First-principles data

| Crystal | Symmetry | System | Theory | Remark | Formation energy per atom [eV per atom] | measured |
|---|---|---|---|---|---|---|
| NbTiGe2 | Pmmm | - | PBE | doubtful: it includes the strain energy of another functional's geometry | -0.35 | - |
| dolomite-type barium titanium borate | - | - | r²SCAN+rVV10 | - | -3.10 | - |
| Ra5SnSbI3 | Cm | - | r²SCAN+rVV10 | - | -1.42 | - |
| CoAuO2 | P63/mmc | - | r²SCAN+U | - | -0.86 | - |
| SrCa2MgSn2 | Pmm2 | - | r2SCAN | - | -0.68 | - |
| MgTl2As2 | R-3m | - | r2SCAN | - | -0.16 | - |
| AuXeF3 | Cm | - | r²SCAN+D4 | - | -0.87 | - |
| CaRhIn2 | Cmcm | - | r2SCAN | - | -0.63 | - |
| Bi2Ge2Te5 | P3m1 | - | r²SCAN+rVV10 | - | -0.15 | Bi2Ge2Te5 (P-3m1): formation enthalpy = -210 kJ/mol (powder, 298 K, EMF of concentration cells) |
| lutetium oxyiodide (LuOI) | Cmcm | - | r²SCAN+D4 | - | -2.89 | - |
| Ca2ReH6 | Fm-3m | - | r2SCAN | - | -0.47 | - |
| Ni3Al6Si | I4/mmm | - | r2SCAN | - | -0.40 | - |
| NbTeSe | P63mc | - | r²SCAN+D4 | - | -0.78 | - |
| chromium antimony trisulfide (CrSbS3) | Pnma | - | r2SCAN | - | -0.69 | - |
| Pb3ScF9 | R-3 | - | r²SCAN+rVV10 | - | -3.09 | - |
| A15 V3Ir | - | - | r2SCAN | - | -0.56 | - |
| K2SiP2 | Ibam | - | r2SCAN | - | -0.62 | - |
| BeHPO4·H2O | Cc | - | r2SCAN | - | -1.93 | - |
| Bi2Si2O7 | P-1 | - | r2SCAN | - | -2.24 | - |
| HfIrAl | Pnma | - | r2SCAN | - | -1.02 | - |
| LaTh2PS4 | P212121 | - | r²SCAN+rVV10 | - | -2.24 | - |
| Rb2BeSiO4 | Cmc21 | - | r2SCAN | - | -2.63 | - |
| B20 rhodium germanide | - | - | PBE | doubtful: it includes the strain energy of another functional's geometry | -0.32 | RhGe (Pnma): formation enthalpy = -110 kJ/mol (by direct synthesis calorimetry) |
| Hf3ZrGe2Si6 | C2 | - | PBE | doubtful: it includes the strain energy of another functional's geometry | -0.49 | - |
| Fe2RhP | I-4 | - | r2SCAN | - | -0.34 | - |
| CaGd3SbO4 | Cm | - | PBE | - | -2.84 | - |
| Sr2OTe | P4/nmm | - | r²SCAN+rVV10 | - | -2.54 | - |
| AgAuI2 | P3221 | - | r²SCAN+rVV10 | - | -0.14 | - |
| Ta2CuSnAs4 | I-42m | spin polarization neglected | r2SCAN | - | 0.14 | - |
| MgAl2Se4 | Fd-3m | - | r²SCAN+rVV10 | - | -1.12 | - |
| BaSr2Sb2 | P-3m1 | - | PBE | - | -1.05 | - |
| Mg2CdMoO6 | R3 | - | BEEF-vdW | - | -2.09 | - |